[r2SCAN] cubic CaZrF₆ (Fm3̄m, cubic): G-modulus = 24.2 GPa, modulus of elasticity = 64.2 GPa, Poisson ratio = 0.33, D_calc = 2.62 g/cc, inverse volume compressibility = 61.2 GPa, universal anisotropic index = 8.5 [lab value: bulk modulus 37 GPa (300 K)]
[r2SCAN] tetragonal TiNbMn₂Ni₄Sb₄ (I4̄, tetragonal): G-modulus = 65 GPa, modulus of elasticity = 167 GPa
[r2SCAN] monoclinic PtCrTe₂ (C2/m, monoclinic): G-modulus = 23 GPa, modulus of elasticity = 60 GPa
[r2SCAN] hexagonal MgTi₅Ga₃ (P6₃/mcm, hexagonal): G-modulus = 73 GPa, modulus of elasticity = 181 GPa
[r2SCAN] cubic HfCu₄Zn (F4̄3m, cubic): G-modulus = 71.9 GPa, modulus of elasticity = 187 GPa, Poisson ratio = 0.30, D_calc = 10.3 g/cc, inverse volume compressibility = 154 GPa, universal anisotropic index = 0.26
[r2SCAN] tetragonal Sr₂Ir₃ZnGa₄ (P4̄m2, tetragonal): G-modulus = 30.9 GPa, modulus of elasticity = 84.6 GPa, Poisson ratio = 0.37, D_calc = 9.47 g/cc, inverse volume compressibility = 106 GPa, universal anisotropic index = 0.44
[r2SCAN+U] rhombohedral NiHfF₆ (R3̄, rhombohedral): G-modulus = 27 GPa, modulus of elasticity = 50 GPa
[r2SCAN] orthorhombic HfPd (Cmcm, orthorhombic): G-modulus = 34.2 GPa, modulus of elasticity = 95.9 GPa, Poisson ratio = 0.40, D_calc = 12.8 g/cc, inverse volume compressibility = 157 GPa, universal anisotropic index = 9.7
[r2SCAN] orthorhombic Sc₆NbAl₅ (Immm, orthorhombic): G-modulus = 48.0 GPa, modulus of elasticity = 121 GPa, Poisson ratio = 0.26, D_calc = 3.51 g/cc, inverse volume compressibility = 85.2 GPa, universal anisotropic index = 2.7
[r2SCAN] n = 2 Ruddlesden–Popper Sr₃Ti₂O₇: G-modulus = 93 GPa, modulus of elasticity = 232 GPa
[r2SCAN] monoclinic Y₂FeC₂ (C2/m, monoclinic): G-modulus = 56.4 GPa, modulus of elasticity = 142 GPa, Poisson ratio = 0.26, D_calc = 5.34 g/cc, inverse volume compressibility = 98.7 GPa, universal anisotropic index = 1.0
[r2SCAN] orthorhombic Ta₃Mo (Pmma, orthorhombic): G-modulus = 71.9 GPa, modulus of elasticity = 194 GPa, Poisson ratio = 0.35, D_calc = 15.3 g/cc, inverse volume compressibility = 219 GPa, universal anisotropic index = 0.19
[r2SCAN] tetragonal Ta₃Cr₂Ru (P4/mmm, tetragonal): G-modulus = 95.8 GPa, modulus of elasticity = 253 GPa, Poisson ratio = 0.32, D_calc = 13.8 g/cc, inverse volume compressibility = 239 GPa, universal anisotropic index = 0.49
[r2SCAN+rVV10] triclinic C₂₄H₄₀O₂ (P1̄, triclinic): G-modulus = 6.3 GPa, modulus of elasticity = 16.0 GPa, Poisson ratio = 0.28, D_calc = 1.19 g/cc, inverse volume compressibility = 11.7 GPa, universal anisotropic index = 1.6
[r2SCAN] monoclinic Hf₂V₃Si₄ (P2₁/c, monoclinic): G-modulus = 125 GPa, modulus of elasticity = 305 GPa, Poisson ratio = 0.22, D_calc = 7.88 g/cc, inverse volume compressibility = 183 GPa, universal anisotropic index = 0.10
[r2SCAN] trigonal ZnPt₂O₆ (P3̄1m, trigonal): G-modulus = 53.8 GPa, modulus of elasticity = 145 GPa, Poisson ratio = 0.35, D_calc = 9.29 g/cc, inverse volume compressibility = 144 GPa, universal anisotropic index = 1.7
[r2SCAN+U] orthorhombic NiCr₂O₄ (Ima2, orthorhombic): G-modulus = 64.8 GPa, modulus of elasticity = 175 GPa, Poisson ratio = 0.35, D_calc = 5.21 g/cc, inverse volume compressibility = 189 GPa, universal anisotropic index = 0.48 [lab value: NiCr2O4 (I41/amd): bulk modulus 183 GPa (powder, 300 K, synchrotron XRD in helium-loaded diamond-anvil cell); NiCr2O4 (spinel, Fd-3m): density 5.27 g/cm³]
[r2SCAN] orthorhombic Gd₂Co₂Al (Immm, orthorhombic): G-modulus = 30 GPa, modulus of elasticity = 81 GPa
[r2SCAN] Cu(IO3)2 (P21): G-modulus = 20.6 GPa, modulus of elasticity = 52.0 GPa, Poisson ratio = 0.26, D_calc = 5.19 g/cc, inverse volume compressibility = 29.6 GPa, universal anisotropic index = 2.4 [lab value: density 5.275 g/cm³ (α, monoclinic)]
[r2SCAN+rVV10] hexagonal Ta₃S₄ (P6₃/m, hexagonal): G-modulus = 59 GPa, modulus of elasticity = 149 GPa
[r2SCAN] orthorhombic Sc₆CrRu₅ (Cmmm, orthorhombic): G-modulus = 57.5 GPa, modulus of elasticity = 151 GPa, Poisson ratio = 0.31, D_calc = 6.86 g/cc, inverse volume compressibility = 135 GPa, universal anisotropic index = 0.33
[r2SCAN] orthorhombic GaAlO₃ (Pna2₁, orthorhombic): G-modulus = 91.4 GPa, modulus of elasticity = 240 GPa, Poisson ratio = 0.31, D_calc = 5.00 g/cc, inverse volume compressibility = 209 GPa, universal anisotropic index = 0.18
[r2SCAN] orthorhombic Nb₁₄PtGa (Cmmm, orthorhombic): G-modulus = 46.7 GPa, modulus of elasticity = 129 GPa, Poisson ratio = 0.38, D_calc = 9.23 g/cc, inverse volume compressibility = 183 GPa, universal anisotropic index = 0.20
[r2SCAN+U] CaCo4O8 (C2/m): G-modulus = 59.6 GPa, modulus of elasticity = 150 GPa, Poisson ratio = 0.26, D_calc = 4.49 g/cc, inverse volume compressibility = 93.8 GPa, universal anisotropic index = 2.5
[r2SCAN+rVV10] CsDySb2TeSe4 (Pnma): G-modulus = 14 GPa, modulus of elasticity = 36 GPa
[r2SCAN] Sr2InGa2 (C2/m): G-modulus = 26.6 GPa, modulus of elasticity = 65.1 GPa, Poisson ratio = 0.22, D_calc = 5.04 g/cc, inverse volume compressibility = 39.2 GPa, universal anisotropic index = 0.32
[r2SCAN] hexagonal YZrPd₄Al₂ (P6̄m2, hexagonal): G-modulus = 43.3 GPa, modulus of elasticity = 117 GPa, Poisson ratio = 0.35, D_calc = 7.65 g/cc, inverse volume compressibility = 131 GPa, universal anisotropic index = 0.07
[r2SCAN] monoclinic TlCr₄VS₈ (Cm, monoclinic): G-modulus = 39.0 GPa, modulus of elasticity = 96.5 GPa, Poisson ratio = 0.24, D_calc = 4.60 g/cc, inverse volume compressibility = 59.9 GPa, universal anisotropic index = 0.43
[r2SCAN+U] monoclinic Ag₂V₂O₇ (C2/c, monoclinic): G-modulus = 18 GPa, modulus of elasticity = 48 GPa
[r2SCAN] orthorhombic Mn₅B₆ (Cmmm, orthorhombic): G-modulus = 190 GPa, modulus of elasticity = 451 GPa
[r2SCAN+U] BaMn(SeO4)2 (R-3): G-modulus = 27.8 GPa, modulus of elasticity = 70.6 GPa, Poisson ratio = 0.27, D_calc = 4.65 g/cc, inverse volume compressibility = 49.5 GPa, universal anisotropic index = 1.1
[r2SCAN] trigonal Pb₃Zn₃(TeO₆)(PO₄)₂ (P321, trigonal): G-modulus = 33.6 GPa, modulus of elasticity = 89.3 GPa, Poisson ratio = 0.33, D_calc = 6.44 g/cc, inverse volume compressibility = 85.4 GPa, universal anisotropic index = 0.05 [lab value: density 6.469 g/cm³ (trigonal, calculated from X-ray cell)]